Calculated properties

Ba3CeSe7 (Imm2) by r²SCAN+rVV10 -> volume 31 Å³/atom
Cs2(UO2)2(SeO4)3 (P-421m) by DFT-r2SCAN -> volume 18 Å³/atom; vs observed: volume = 17.23 Å³/atom (150 K, diffraction)
LaRuRhP2 (I-4m2) by DFT-r2SCAN -> volume 18 Å³/atom
Ir3PtGa4 (P4/mmm) by DFT-r2SCAN -> volume 14 Å³/atom
Cr2RuS5 (P2_1/c) by r²SCAN+rVV10 -> volume 16 Å³/atom
Ta3Ti3Ir2 (R32) by DFT-r2SCAN -> volume 16 Å³/atom
LiAgIn2Se4 (I-4), +1% biaxial strain in the (100) plane by DFT-HSE06 -> volume 28 Å³/atom
RbMnScS3 (Cmcm) by DFT-r2SCAN -> volume 24 Å³/atom
HfZrCu (C2/m) by DFT-r2SCAN -> volume 19 Å³/atom
La8As3Se4S (R-3m) by r²SCAN+rVV10 -> volume 28 Å³/atom
Mg2ScPd2 (C2/m), -0.8% uniaxial strain along [001] by PET-OMAD-S (machine-learned potential) -> volume 17 Å³/atom
Ag7PdF4 (P-3m1) by DFT-r2SCAN -> volume 15 Å³/atom